Computed values

Within SCAN, monoclinic Al6N5P (Cm) is found to have a conduction-band effective mass of 0.28 m_0.
tetragonal AlRu2Ta (P4/mmm) was studied in r2SCAN, where its Θ_D (elastic) equals 459.1 K.
hexagonal Li3Sb (P63/mmc) was studied in r2SCAN, where its position of the strongest Raman peak above 50 cm⁻¹ equals 260 1/cm, its differential Raman cross-section per unit volume of the most intense peak above 50 cm⁻¹ equals 468.5 10⁻⁹ per cm and steradian, its combined scattering efficiency of all Raman peaks above 50 cm⁻¹ (longitudinal optical phonons omitted) equals 894.3 10⁻⁹ per cm and steradian, its area of the strongest Raman peak normalized to the total area above 50 cm⁻¹ (LO phonons omitted) equals 52 % and its maximum zone-center phonon frequency without the nonanalytic correction equals 426 1/cm.
Within LDA, rhombohedral SnN3 (R-3m) (remark: doubtful) is found to have a DOS near E_F (about ±0.2 eV) of 0.092 states/eV per atom.
cubic BeFe6As (Fm-3m) was studied in r2SCAN, where its V/N equals 11.7 Å3/atom.
Within anisotropic Eliashberg theory in PBEsol, hexagonal Hg6LuLi (P-6m2) is found to have a T_c (aniso. Eliashberg) of 1.2 K.
orthorhombic SnTiO4 (Cmmm) was studied in r2SCAN, where its hole effective mass in the heaviest direction equals 2.127 m_0, its energy separation to the next band at the valence band maximum equals 0.70 eV and its electron Fermi surface complexity factor equals 0.9.
MgBe2H6 (I-42d) was studied in HSE06, where its calculated band gap equals 5.73 eV.
Within HSEsol, trigonal Mg5BaSb4 (P3m1) is found to have a magnetic moment per atom of 0.00 Bohr magnetons per atom.
cubic molybdenum (Im-3m) was studied in MEAM (force field), where its V/N equals 15.6 Å3/atom. Experimentally, it has a volume of 15.57 Å³/atom (diffraction).
tetragonal Tl2LiCs2Cl5 (I-4m2) was studied in r2SCAN+rVV10, where its V/N equals 28.5 Å3/atom.
Within PET-OMat-S+D3(BJ) (machine-learned potential), a free-standing 2D crystal of rhombohedral BiSbI6 (R3) (3 layers) is found to have a cleavage energy E_cl of 0.21 J/m2.
A15 CoV3 (on the lattice of V3Ir) was studied in PBEsol, where its minimum optical phonon frequency ω_min at the Γ point (imaginary modes negative) equals 149.8 1/cm.
rhombohedral BiRa2O3I (R-3) was studied in r2SCAN+rVV10, where its V/N equals 28.9 Å3/atom.
Within PBEsol, BaFe2Si2O8 (P-3) is found to have a heat of formation of -2.28 eV atom⁻¹.
orthorhombic ZnRuAc2 (Amm2) was studied in isotropic Eliashberg theory in r2SCAN, where its superconducting critical temperature T_c (isotropic Migdal–Eliashberg, r2SCAN) equals 3.5 K.
rhombohedral GaY2ScN4 (R-3m) was studied in PBEsol, where its minimum optical phonon frequency ω_min at the Γ point (imaginary modes negative) equals 79.04 1/cm, its average high-frequency dielectric constant equals 10.39 and its zero-frequency electronic refractive index (directional average) equals 3.223.
tetragonal Ni2ThSi2 (I4/mmm) was studied in r2SCAN, where its heat of formation equals -0.86 eV atom⁻¹.
Within r2SCAN, cubic RhCr3N (Pm-3m) is found to have a shear modulus of 100 GPa and a modulus of elasticity in tension of 249 GPa.
Within MACE-MPA-0 (machine-learned potential), tetragonal Al4Sr (I4/mmm) (on the lattice of SrGa4) is found to have a minimum optical phonon frequency ω_min at the Γ point (imaginary modes negative) of 53.46 1/cm.
Within r2SCAN, hexagonal MoTiB4 (P6/mmm) is found to have a maximum zone-center phonon frequency without the nonanalytic correction of 853 1/cm, a lowest optical phonon frequency of 179 1/cm and a root-mean-square vibrational frequency of 522 1/cm.
Within DD-RSH-CAM with spin-orbit coupling, rhombohedral Tl3SbS3 (R3m) is found to have a calculated band gap of 0.97 eV. Experimentally, it has a band gap of 1.48 eV (direct).
Within PBEsol, Ta3VC2 (P3m1) is found to have a bulk modulus B_0 of 259 GPa.
Within r2SCAN+D4, trigonal MoWTe4 (P-3m1) is found to have a D_calc of 8.44 g cm⁻³ and a decomposition energy (negative if stable) of 15 meV/atom.